DFT results

Formula & Space group & System & measured & Method & Remark & Result \\
\hline
Pt₂CuAl & Fm3̄m & - & - & DFT (LDA) & - & lowest q = 0 optical phonon frequency ν_opt (minus sign if imaginary) 114.4 cm⁻¹ \\
La₂YInO & P4/mmm & - & - & r2SCAN+rVV10 & - & ΔE_f -1.59 eV/atom \\
Ca₂N₂Se & P1̄ & - & - & DFT-r2SCAN & - & second-order elastic constant C11 101 GPa; second-order elastic constant C12 43.5 GPa; second-order elastic constant C13 36.9 GPa; second-order elastic constant C22 106 GPa; second-order elastic constant C23 39.3 GPa; second-order elastic constant C33 95.2 GPa \\
PrPt₄B & P6/mmm & - & - & DFT-r2SCAN & - & second-order elastic constant C11 305 GPa; second-order elastic constant C12 141 GPa; second-order elastic constant C13 135 GPa; second-order elastic constant C33 331 GPa; second-order elastic constant C44 53.0 GPa \\
CdSnN₂(010) & Pmc2₁ & - & - & DFT-r2SCAN & - & valence band maximum below the vacuum level 5.01 eV \\
Ge3Te & P4/mmm & - & - & MACE-MPA-0 (machine-learned potential) & - & G_VRH 28.91 GPa; isotropic Young's modulus in the Voigt–Reuss–Hill (VRH) scheme 73.69 GPa; single-crystal elastic constant C11 92.65 GPa; single-crystal elastic constant C12 65.59 GPa; single-crystal elastic constant C13 3.38 GPa; single-crystal elastic constant C33 160.4 GPa \\
Ti₂AgZn₃ & P4/mmm & - & - & DFT-r2SCAN & - & logarithmic volume derivative of the magnetic moment 0.95; bulk modulus B 112 GPa \\
CaPd2PAs & I4mm & - & - & DFT-PBEsol & - & ρ(300 K) 21.9 micro-ohm cm \\
cubic CsPbCl3 & Pm-3m & - & volume = 35.22 Å³/atom (diffraction) & optB86b-vdW & - & cell volume per atom 36.0 Å³ per atom \\
Zr₆TiIn₅ & P2/m & - & - & DFT-r2SCAN & - & second-order elastic constant C44 43.2 GPa; second-order elastic constant C55 32.6 GPa; second-order elastic constant C66 60.1 GPa; second-order elastic constant C15 -21.5 GPa; second-order elastic constant C25 8.4 GPa; second-order elastic constant C35 10.9 GPa \\
SrAu₄In₅ & C2/m & - & - & DFT-r2SCAN & - & Fermi-level density of states 0.29 per eV per atom \\
C2/c Y2SiO5(10-1) on Pbam Pb3O4(110) & - & - & - & r2SCAN+rVV10 & - & work of separation (WoS) 0.66 J/m2; minimum atom–atom distance between film and substrate 2.30 angstrom; interface dipole potential 1.19 eV \\
Cs₂UO₄ & I4/mmm & - & - & DFT-r2SCAN & - & Cs c-axis RMS displacement at 298 K 0.119 angstrom; Cs RMS displacement ⊥ c at 298 K 0.118 angstrom; U c-axis RMS displacement at 298 K 0.089 angstrom; U RMS displacement ⊥ c at 298 K 0.064 angstrom; O c-axis RMS displacement at 298 K 0.117 angstrom; O RMS displacement ⊥ c at 298 K 0.113 angstrom \\
orthorhombic MgB₁₂C₂ & - & p-type carriers & - & r2SCAN + SOC & - & Seebeck coefficient α for a doping density of 1e+18/cm³ at 600 K 658 μV K⁻¹; Seebeck coefficient α for a doping density of 1e+19/cm³ at 600 K 461 μV K⁻¹; Seebeck coefficient α for a doping density of 1e+20/cm³ at 600 K 276 μV K⁻¹; Seebeck coefficient α for a doping density of 1e+21/cm³ at 600 K 153 μV K⁻¹ \\
MgZn3O4 & Cm & Al on Mg's site, in the growth that favours it most & - & r2SCAN with HSE06 band edges & - & defect formation energy of the +1 charge state for E_F at the valence band edge -2.61 eV; defect formation energy of the 0 charge state for E_F at the valence band edge 0.41 eV \\
Sr₂IrPd₃Ge₄ & P4̄m2 & Mössbauer signal from 193Ir nuclei & - & DFT-r2SCAN & - & isomer shift at Ir nuclei with respect to a metallic Ir absorber -0.11 mm/s \\
Ca₁₂Te₄O₂₅ & P1 & - & - & DFT-r2SCAN & - & bulk modulus B 106 GPa \\
PrLuO₃ perovskite & - & - & - & HSE06 with spin-orbit coupling where it matters, at 300 K & without spin-orbit coupling & n-type DOS effective mass m_d* at the HSE06 level 0.64 mₑ \\
Ce₂GaAl₅ & Amm2 & - & - & DFT-r2SCAN & - & Fermi-level density of states 0.68 per eV per atom \\
BaTa₂V₂O₁₁ & R3̄m & - & - & DFT-r2SCAN & - & electron density-of-states effective mass 1.8 mₑ; effective conduction band density of states (300 K) 6.2e+19 cm^-3; ΔE to next CB 0.00 eV; hole eff. mass 2.4 mₑ; m_dh* 3.6 mₑ; effective DOS N_v (T = 300 K) 1.7e+20 cm^-3 \\
H₄Pb₂CuO₄I₂ & P4mm & - & - & PBEsol+U & - & magnetization M 0.08 Bohr magnetons per atom \\
Rh3GeBi2 & Cmc21 & (100) surface, 11.6 Å film & - & HISS & - & electronic density of states near the Fermi level (within about 0.2 eV) 0.476 states/eV per atom \\
α-Al2O3 & R-3c & C on Al's site next to Y on Al's site & - & PBE0 & C_Al–Y_Al(-3) can rearrange into a lower defect; C_Al–Y_Al(-3) is lower with its parts further apart; C_Al–Y_Al(-3) has rearranged away from the named sites & (−1/−3) defect level above the top of the valence band 6.48 eV \\
SrPt₃P & Cmcm & - & - & DFT-r2SCAN & - & unscreened free-carrier plasma energy ħω_p 3.59 eV; smallest principal Drude plasma energy ħω_p 2.66 eV; lowest plasmon energy ħω_pl 13.73 eV; solar absorptance of an opaque sample 48 %; visible light transmittance of a 10 nm film 23 %; width of the hyperbolic frequency range 0.00 eV \\